First-principles data

- WNbAl10 (P312): PET-OMat-S (machine-learned potential) min. optical phonon freq. at Γ (imag. as negative) 134.5 cm^-1
- B1 ScS, +2% biaxial strain in the (111) plane: PET-MAD-S 1.6 (machine-learned potential) min. optical phonon freq. at Γ (imag. as negative) 307.7 cm^-1
- TiTaW2 (P4mm): SevenNet-0 (machine-learned potential) min. optical phonon freq. at Γ (imag. as negative) 78.88 cm^-1
- RhCuAl4 (I422): SevenNet-l3i5 (machine-learned potential) min. optical phonon freq. at Γ (imag. as negative) 115.7 cm^-1
- NiAgCu2 (P4/mmm): AM05 min. optical phonon freq. at Γ (imag. as negative) 117.7 cm^-1
- TiSi2C3 (P3m1), -1.5% biaxial strain in the (0001) plane: DFT (PBEsol) min. optical phonon freq. at Γ (imag. as negative) 117.5 cm^-1, directionally averaged lattice thermal conductivity κL at 300 K 116.3 W/m-K, phonon thermal conductivity perpendicular to the c-axis at 300 K 150.0 W/m-K, lattice thermal conductivity parallel to c (300 K) 48.72 W/m-K, direction-averaged lattice contribution to the thermal conductivity at 300 K with every element isotopically pure 131.0 W/m-K
- alpha-Ta2C (P-3m1), -3.6% biaxial strain in the (0001) plane: DFT (r2SCAN) min. optical phonon freq. at Γ (imag. as negative) 130.3 cm^-1, basal-plane resistivity due to electron-phonon scattering at 300 K 12.68 μΩ-cm, ρc (phonon-limited, 300 K) 13.06 μΩ-cm, electron-phonon coupling constant λ 0.185, electron MFP at 300 K 19.03 nm [experiment: unstrained Ta2C (P-3m1): resistivity 49 μΩ cm (293 K)]
- AlB2-type MgB2: PET-MAD-S 1.6 (machine-learned potential) min. optical phonon freq. at Γ (imag. as negative) 325.6 cm^-1
- AlB2-type NbB2, +2% biaxial strain in the (11-20) plane, other dimensions held: DFT (r2SCAN) min. optical phonon freq. at Γ (imag. as negative) 378.4 cm^-1, electron-phonon coupling constant λ 0.944, electron MFP at 300 K 5.232 nm [experiment: unstrained NbB2 (P6/mmm): electron–phonon coupling constant 0.36 (polycrystal, by McMillan's formula, McMillan formula from calorimetric Tc and Debye temperature)]
- layered LiRhO2 (R-3m): DFT (PBEsol) min. optical phonon freq. at Γ (imag. as negative) 149.0 cm^-1, ε∞ (isotropic average) 7.447, average linear thermal expansion coefficient at 300 K 15.65 ppm/K, linear thermal expansion coefficient perpendicular to the c axis at 300 K 10.35 ppm/K, linear thermal expansivity along c at 300 K 26.26 ppm/K, Grüneisen constant γ at 300 K 1.720
- RhAl3 (Pm-3m): DFT (PBEsol) min. optical phonon freq. at Γ (imag. as negative) 140.3 cm^-1
- Ta2PtAl5 (P4/mmm): PET-OMAD-S (machine-learned potential) min. optical phonon freq. at Γ (imag. as negative) 40.11 cm^-1
- cubic BaSnO3 (Pm-3m), -1.2% biaxial strain in the (110) plane: rigid-ion Morse (force field) min. optical phonon freq. at Γ (imag. as negative) 139.5 cm^-1
- LiPN2 (I-42d), at 10 GPa: DFT (PBEsol) min. optical phonon freq. at Γ (imag. as negative) 362.3 cm^-1, directionally averaged lattice thermal conductivity κL at 300 K 62.52 W/m-K, phonon thermal conductivity perpendicular to the c-axis at 300 K 59.19 W/m-K, lattice thermal conductivity parallel to c (300 K) 69.17 W/m-K, direction-averaged lattice contribution to the thermal conductivity at 300 K with every element isotopically pure 65.49 W/m-K
- α-Pt2Si, +2.4% biaxial strain in the (110) plane: DFT (PBE) min. optical phonon freq. at Γ (imag. as negative) 109.7 cm^-1
- Mo3Ru2Al (P4/mmm): PET-OMat-S (machine-learned potential) min. optical phonon freq. at Γ (imag. as negative) 85.14 cm^-1